Calculated properties

Compound & Symmetry & Case & Functional & Result & measured \\
\hline
trigonal ordered SbSeBr0.25Cl0.75 & P3m1, #156 & uniaxial [1-100] strain of -1.2% & evGW@r2SCAN & calculated minimum vertical band gap 1.629 eV & - \\
rhombohedral MgPb3Se2Te2 & R3m, #160 & biaxial ε_∥ = -1%, (10-10) plane & DSH+SOC & calculated minimum vertical band gap 0.398 eV & - \\
orthorhombic silver sesquioxide (Ag2O3) & Fdd2, #43 & +2% biaxial strain in (100), no Poisson relaxation & LAK & calculated minimum vertical band gap 0.830 eV & - \\
Rb2H2S & C2/c & - & evGW0@r2SCAN & calculated minimum vertical band gap 5.859 eV & - \\
monoclinic silver tetrachloroaurate (AgAuCl4) & C2/m, #12 & under uniaxial strain of +4.5% in the [001] direction, other dimensions fixed & MS1 & calculated minimum vertical band gap 1.322 eV & - \\
Ca4MgCdP2As2 & Cm & -0.5% biaxial strain in the (001) plane & DFT-PBEsol & calculated minimum vertical band gap 1.357 eV & - \\
palmierite-type strontium orthovanadate & - & biaxial ε_∥ = +1.5%, (10-10) plane & LC-ωPBE & calculated minimum vertical band gap 11.03 eV & unstrained Sr3V2O8 (R-3m): optical gap 3.75 eV (powder, diffuse reflectance edge) \\
rhombohedral Ag2BiI6In & R3, #146 & using the K2InBiI6 cell parameters & DFT-HSE06 & calculated minimum vertical band gap 2.622 eV; directionally averaged hole effective mass (harmonic mean) 0.597 m_e & - \\
orthorhombic In2O5Si & Pnma, #62 & using the Y2SiO5 cell parameters & DFT-HSE06 & calculated minimum vertical band gap 3.227 eV & - \\
monoclinic AuBaO2 & C2/m, #12 & using the CaAuO2 cell parameters & DFT-PBEsol & calculated minimum vertical band gap 1.529 eV & - \\
GeC & R3m & on the lattice of SiC & DFT-HSE06 & calculated minimum vertical band gap 4.490 eV & - \\
monoclinic Al4GaInN3P3 & Cm, #8 & uniaxial [100] strain of +1.5% & DFT-HSE06 & calculated minimum vertical band gap 1.091 eV; strain energy 1.882 meV atom⁻¹; uniaxial stress σ (positive in tension) 2.562 GPa & - \\
triclinic C16H11BrO & P1, #1 & - & HSE06+D3 & calculated minimum vertical band gap 3.168 eV & - \\
SiH3I & Pmn21 & - & DFT (LDA) & calculated minimum vertical band gap 2.476 eV & - \\
rhombohedral BeS3Te2Zn4 & R3m, #160 & (11-20)-oriented surface, film thickness 3.9 Å & DFT-HSE06 & calculated minimum vertical band gap 3.769 eV & - \\
monoclinic ordered Sn0.5Ge0.5S0.5Te0.5 & Pm, #6 & uniaxial [010] strain of -3% & DFT-HSE06 & calculated minimum vertical band gap 1.218 eV; directionally averaged hole effective mass (harmonic mean) 0.276 m_e & - \\